When cubic CZr is calculated with B3LYP, the atomic volume is 13.3 Å³ per atom. When it is measured, the volume is 12.98 Å³/atom (298 K, diffraction).
When trigonal N<sub>3</sub>Ta<sub>5</sub> (P321, #150) is calculated with r²SCAN, the atomic volume is 12.7 Å³ per atom.
We ran r²SCAN on orthorhombic GeMnO<sub>4</sub> (Pmn2<sub>1</sub>, #31) and found that its atomic volume is 9.3 Å³ per atom.
When monoclinic KO<sub>4</sub>TaTl<sub>2</sub> (Cm, #8) is calculated with SevenNet-l3i5 (machine-learned potential), the atomic volume is 22.9 Å³ per atom.
We ran PET-OMAD-S (machine-learned potential) on Al5InP2As4 (P3m1) (+1% uniaxial strain along [1-100]) and found that its atomic volume is 22.9 Å³ per atom.
We ran PBEsol on Ba4TeSeH4 (Cmmm) and found that its atomic volume is 24.5 Å³ per atom.
We ran r²SCAN on orthorhombic Rh<sub>6</sub>YZn<sub>5</sub> (Immm, #71) and found that its atomic volume is 14.3 Å³ per atom.
We ran r²SCAN on monoclinic Ca<sub>2</sub>GeHfO<sub>6</sub> (P2<sub>1</sub>/c, #14) and found that its atomic volume is 11.5 Å³ per atom.
We ran PET-MAD-S 1.6 (machine-learned potential) on TiTaRuAl (Pmmm) (remark: doubtful: it relaxed to a cell whose proportions differ from the given one's by over 8%) and found that its atomic volume is 15.3 Å³ per atom.
When LuSc2N (R-3m) is calculated with MS-PBEl, the atomic volume is 19.4 Å³ per atom.
When tetragonal Ca<sub>2</sub>Ga<sub>3</sub>GeIr<sub>4</sub> (P-4m2, #115) is calculated with r²SCAN, the atomic volume is 18.2 Å³ per atom.
We ran r²SCAN on triclinic BGd<sub>3</sub>O<sub>3</sub>S<sub>3</sub> (P-1, #2) and found that its atomic volume is 16.9 Å³ per atom. As measured, it has a volume of 16.86 Å³/atom (293 K, diffraction).
When rhombohedral BiLiS<sub>2</sub> (R-3m, #166) ((0001) plane strained biaxially by +0.75%) is calculated with r²SCAN, the atomic volume is 21.6 Å³ per atom.
When D022 Ni<sub>3</sub>W is calculated with MACE-MPA-0 (machine-learned potential), the atomic volume is 12.0 Å³ per atom.
When rhombohedral C<sub>2</sub>CdN<sub>4</sub>Sr (R-3m, #166) is calculated with HSE06, the atomic volume is 15.2 Å³ per atom.
We ran r²SCAN on orthorhombic Co<sub>4</sub>Sc<sub>3</sub>Ta (Pmmm, #47) and found that its atomic volume is 15.2 Å³ per atom.